Calculations on B19 WIr in Pmma (at 600 K) with r2SCAN meta-GGA (remark: metallic, and in good metals electrons carry most of the heat; by r2SCAN, their part is 62 W/(m K) at 300 K; the lattice part leaves out scattering by electrons, so may be too high) yield a κL along a of 18 W m⁻¹ K⁻¹, a κph ∥ b of 24 W m⁻¹ K⁻¹ and a κph ∥ c of 11 W m⁻¹ K⁻¹.

Calculations on Mg2ZnF6 in Pnnm (T = 600 K) with r2SCAN meta-GGA yield a κL along a of 2.5 W m⁻¹ K⁻¹, a κph ∥ b of 4.2 W m⁻¹ K⁻¹ and a κph ∥ c of 3.8 W m⁻¹ K⁻¹.

Calculations on ordered Sc0.25Ga0.75N in Cm (T = 600 K) with r2SCAN meta-GGA yield a κL along a of 26 W m⁻¹ K⁻¹, a κph ∥ b of 35 W m⁻¹ K⁻¹ and a κph ∥ c of 25 W m⁻¹ K⁻¹.

With r2SCAN meta-GGA, we obtain for BaGe2O5 (barium digermanate) in Cmce (T = 300 K) a κph of 4.7 W m⁻¹ K⁻¹, a kL (no isotope scattering) of 4.8 W m⁻¹ K⁻¹, a κ_lat (grain size 100 nm) of 3.2 W m⁻¹ K⁻¹, a thermal diffusivity due to phonons of 1.9 mm²/s, a volumetric heat capacity at constant volume of 2.52 MJ/(m³ K) and a heat-capacity-weighted relative anharmonic linewidth (% of phonon frequency) of 1.7.

With r2SCAN meta-GGA, we obtain for CaMnGe in P4/nmm (T = 600 K) a κph of 3.2 W m⁻¹ K⁻¹, a kL (no isotope scattering) of 3.3 W m⁻¹ K⁻¹, a κ_lat (grain size 100 nm) of 2.6 W m⁻¹ K⁻¹, a thermal diffusivity due to phonons of 1.7 mm²/s, a volumetric heat capacity at constant volume of 1.91 MJ/(m³ K) and a heat-capacity-weighted relative anharmonic linewidth (% of phonon frequency) of 1.4.

With r2SCAN meta-GGA, we obtain for Li4TaN3 in Ibca (at 300 K) a κL along a of 6.8 W m⁻¹ K⁻¹, a κph ∥ b of 6.5 W m⁻¹ K⁻¹ and a κph ∥ c of 6.2 W m⁻¹ K⁻¹.

With r2SCAN meta-GGA, we obtain for SrMg2Al2N4 in Cm (T = 300 K) a κL along a of 11 W m⁻¹ K⁻¹, a κph ∥ b of 18 W m⁻¹ K⁻¹ and a κph ∥ c of 11 W m⁻¹ K⁻¹.

Calculations on Ti3GeO8 in C222 (at 300 K) with r2SCAN meta-GGA yield a κph of 12 W m⁻¹ K⁻¹, a kL (no isotope scattering) of 12 W m⁻¹ K⁻¹, a κ_lat (grain size 100 nm) of 7.6 W m⁻¹ K⁻¹, a thermal diffusivity due to phonons of 4.3 mm²/s, a volumetric heat capacity at constant volume of 2.69 MJ/(m³ K) and a heat-capacity-weighted relative anharmonic linewidth (% of phonon frequency) of 2.6.

With r²SCAN+rVV10, we obtain for MgSc2Te4 in Fd-3m (T = 600 K) a κph of 1.8 W m⁻¹ K⁻¹, a kL (no isotope scattering) of 1.8 W m⁻¹ K⁻¹, a κ_lat (grain size 100 nm) of 1.2 W m⁻¹ K⁻¹, a thermal diffusivity due to phonons of 1.4 mm²/s, a volumetric heat capacity at constant volume of 1.31 MJ/(m³ K) and a heat-capacity-weighted relative anharmonic linewidth (% of phonon frequency) of 3.5.

Calculations on olivine MgCoSiO4 (T = 300 K) with r²SCAN+U yield a κph of 8.2 W m⁻¹ K⁻¹, a kL (no isotope scattering) of 8.2 W m⁻¹ K⁻¹, a κ_lat (grain size 100 nm) of 5.5 W m⁻¹ K⁻¹, a thermal diffusivity due to phonons of 3.0 mm²/s, a volumetric heat capacity at constant volume of 2.75 MJ/(m³ K) and a heat-capacity-weighted relative anharmonic linewidth (% of phonon frequency) of 1.6.

With r²SCAN+rVV10, we obtain for P2TeSe6 in R3 (at 300 K) a κL along a of 1.3 W m⁻¹ K⁻¹, a κph ∥ b of 1.3 W m⁻¹ K⁻¹ and a κph ∥ c of 0.54 W m⁻¹ K⁻¹.

Calculations on ZnO (zinc(II) oxide) in R3m (T = 300 K) with r2SCAN meta-GGA yield a κph of 39 W m⁻¹ K⁻¹, a kL (no isotope scattering) of 43 W m⁻¹ K⁻¹, a κ_lat (grain size 100 nm) of 19 W m⁻¹ K⁻¹, a thermal diffusivity due to phonons of 14 mm²/s, a volumetric heat capacity at constant volume of 2.81 MJ/(m³ K) and a heat-capacity-weighted relative anharmonic linewidth (% of phonon frequency) of 0.74. Experimentally, ZnO (P63mc) has a thermal conductivity of 60 W/(m K) (ceramic, 298 K, 0.5% porosity).

With r2SCAN meta-GGA, we obtain for NaEuAsS4 in Ama2 (T = 300 K) a κph of 0.58 W m⁻¹ K⁻¹, a kL (no isotope scattering) of 0.58 W m⁻¹ K⁻¹, a κ_lat (grain size 100 nm) of 0.49 W m⁻¹ K⁻¹, a thermal diffusivity due to phonons of 0.37 mm²/s, a volumetric heat capacity at constant volume of 1.58 MJ/(m³ K) and a heat-capacity-weighted relative anharmonic linewidth (% of phonon frequency) of 5.7.

With r2SCAN meta-GGA, we obtain for Zn2NI in Pnma (at 300 K) a κph of 1.6 W m⁻¹ K⁻¹, a kL (no isotope scattering) of 1.8 W m⁻¹ K⁻¹, a κ_lat (grain size 100 nm) of 1.5 W m⁻¹ K⁻¹, a thermal diffusivity due to phonons of 0.92 mm²/s, a volumetric heat capacity at constant volume of 1.78 MJ/(m³ K) and a heat-capacity-weighted relative anharmonic linewidth (% of phonon frequency) of 5.2.

Calculations on Nd3UO6Cl3 in P63/m (T = 600 K) with r2SCAN meta-GGA yield a κph of 1.0 W m⁻¹ K⁻¹, a kL (no isotope scattering) of 1.1 W m⁻¹ K⁻¹, a κ_lat (grain size 100 nm) of 0.98 W m⁻¹ K⁻¹, a thermal diffusivity due to phonons of 0.43 mm²/s, a volumetric heat capacity at constant volume of 2.42 MJ/(m³ K) and a heat-capacity-weighted relative anharmonic linewidth (% of phonon frequency) of 7.5.

With r2SCAN meta-GGA, we obtain for wurtzite boron phosphide (T = 300 K) a κph of 400 W m⁻¹ K⁻¹, a kL (no isotope scattering) of 440 W m⁻¹ K⁻¹, a κ_lat (grain size 100 nm) of 93 W m⁻¹ K⁻¹, a thermal diffusivity due to phonons of 190 mm²/s, a volumetric heat capacity at constant volume of 2.07 MJ/(m³ K) and a heat-capacity-weighted relative anharmonic linewidth (% of phonon frequency) of 0.15. In the lab, BP (F-43m) shows a thermal conductivity of 350 W/(m K) (300 K).

Calculations on RbPdAlF6 in Pnma (T = 300 K) with r2SCAN meta-GGA yield a κL along a of 0.76 W m⁻¹ K⁻¹, a κph ∥ b of 1.7 W m⁻¹ K⁻¹ and a κph ∥ c of 0.79 W m⁻¹ K⁻¹.

Calculations on Ba5P2O2 in Ima2 (at 300 K) with r²SCAN+rVV10 yield a κL along a of 0.53 W m⁻¹ K⁻¹, a κph ∥ b of 0.90 W m⁻¹ K⁻¹ and a κph ∥ c of 0.87 W m⁻¹ K⁻¹.

Calculations on V2Si2O7 in P-1 (T = 600 K) with r²SCAN+U yield a κL along a of 3.9 W m⁻¹ K⁻¹, a κph ∥ b of 4.0 W m⁻¹ K⁻¹ and a κph ∥ c of 3.9 W m⁻¹ K⁻¹.

With r²SCAN+rVV10, we obtain for TlAcI in R-3m (T = 600 K) a κL along a of 1.3 W m⁻¹ K⁻¹, a κph ∥ b of 1.3 W m⁻¹ K⁻¹ and a κph ∥ c of 0.31 W m⁻¹ K⁻¹.

With r²SCAN+U, we obtain for CoTeO3 (cobalt tellurite) in Pnma (T = 600 K) a κL along a of 1.8 W m⁻¹ K⁻¹, a κph ∥ b of 2.3 W m⁻¹ K⁻¹ and a κph ∥ c of 1.6 W m⁻¹ K⁻¹.

Calculations on HfTaVO6 in P42nm (at 600 K) with r²SCAN+U yield a κL along a of 4.6 W m⁻¹ K⁻¹, a κph ∥ b of 4.6 W m⁻¹ K⁻¹ and a κph ∥ c of 4.1 W m⁻¹ K⁻¹.

Calculations on BaMn2(PO4)2 in R-3 (T = 300 K) with r²SCAN+U yield a κL along a of 2.7 W m⁻¹ K⁻¹, a κph ∥ b of 2.7 W m⁻¹ K⁻¹ and a κph ∥ c of 1.5 W m⁻¹ K⁻¹.

With r²SCAN+U, we obtain for La2CoInO6 in P21/c (T = 300 K) a κL along a of 4.5 W m⁻¹ K⁻¹, a κph ∥ b of 3.9 W m⁻¹ K⁻¹ and a κph ∥ c of 4.6 W m⁻¹ K⁻¹.

Calculations on SrZnOTe in P63mc (T = 300 K) with r2SCAN meta-GGA yield a κL along a of 5.9 W m⁻¹ K⁻¹, a κph ∥ b of 5.9 W m⁻¹ K⁻¹ and a κph ∥ c of 2.3 W m⁻¹ K⁻¹.

Calculations on SrAl12O19 in P63mc (at 600 K) with r2SCAN meta-GGA yield a κph of 4.1 W m⁻¹ K⁻¹, a kL (no isotope scattering) of 4.1 W m⁻¹ K⁻¹, a κ_lat (grain size 100 nm) of 3.7 W m⁻¹ K⁻¹, a thermal diffusivity due to phonons of 1.0 mm²/s, a volumetric heat capacity at constant volume of 3.96 MJ/(m³ K) and a heat-capacity-weighted relative anharmonic linewidth (% of phonon frequency) of 2.9.

With r2SCAN meta-GGA, we obtain for Na2BeGeO4 in P21/c (T = 600 K) a κph of 2.1 W m⁻¹ K⁻¹, a kL (no isotope scattering) of 2.1 W m⁻¹ K⁻¹, a κ_lat (grain size 100 nm) of 1.9 W m⁻¹ K⁻¹, a thermal diffusivity due to phonons of 0.65 mm²/s, a volumetric heat capacity at constant volume of 3.29 MJ/(m³ K) and a heat-capacity-weighted relative anharmonic linewidth (% of phonon frequency) of 5.8.

With r2SCAN meta-GGA, we obtain for BaPt2S3 in P41212 (T = 600 K) a κph of 0.86 W m⁻¹ K⁻¹, a kL (no isotope scattering) of 0.87 W m⁻¹ K⁻¹, a κ_lat (grain size 100 nm) of 0.78 W m⁻¹ K⁻¹, a thermal diffusivity due to phonons of 0.51 mm²/s, a volumetric heat capacity at constant volume of 1.68 MJ/(m³ K) and a heat-capacity-weighted relative anharmonic linewidth (% of phonon frequency) of 6.4.

Calculations on rutile ruthenium oxide (T = 300 K) with r2SCAN meta-GGA yield a κph of 56 W m⁻¹ K⁻¹, a kL (no isotope scattering) of 59 W m⁻¹ K⁻¹, a κ_lat (grain size 100 nm) of 26 W m⁻¹ K⁻¹, a thermal diffusivity due to phonons of 19 mm²/s, a volumetric heat capacity at constant volume of 2.86 MJ/(m³ K) and a heat-capacity-weighted relative anharmonic linewidth (% of phonon frequency) of 0.52.

With r²SCAN+rVV10, we obtain for CuAlP2Se6 in R3 (T = 300 K) a κph of 2.0 W m⁻¹ K⁻¹, a kL (no isotope scattering) of 2.0 W m⁻¹ K⁻¹, a κ_lat (grain size 100 nm) of 1.4 W m⁻¹ K⁻¹, a thermal diffusivity due to phonons of 1.2 mm²/s, a volumetric heat capacity at constant volume of 1.63 MJ/(m³ K) and a heat-capacity-weighted relative anharmonic linewidth (% of phonon frequency) of 2.5.

Calculations on BeZnSn2As4 in I-4 (T = 300 K) with r2SCAN meta-GGA yield a κph of 18 W m⁻¹ K⁻¹, a kL (no isotope scattering) of 19 W m⁻¹ K⁻¹, a κ_lat (grain size 100 nm) of 6.9 W m⁻¹ K⁻¹, a thermal diffusivity due to phonons of 12 mm²/s, a volumetric heat capacity at constant volume of 1.59 MJ/(m³ K) and a heat-capacity-weighted relative anharmonic linewidth (% of phonon frequency) of 0.44.

With r2SCAN meta-GGA, we obtain for MgScInS4 in Imma (at 600 K) a κph of 4.1 W m⁻¹ K⁻¹, a kL (no isotope scattering) of 4.1 W m⁻¹ K⁻¹, a κ_lat (grain size 100 nm) of 2.5 W m⁻¹ K⁻¹, a thermal diffusivity due to phonons of 2.2 mm²/s, a volumetric heat capacity at constant volume of 1.85 MJ/(m³ K) and a heat-capacity-weighted relative anharmonic linewidth (% of phonon frequency) of 3.8.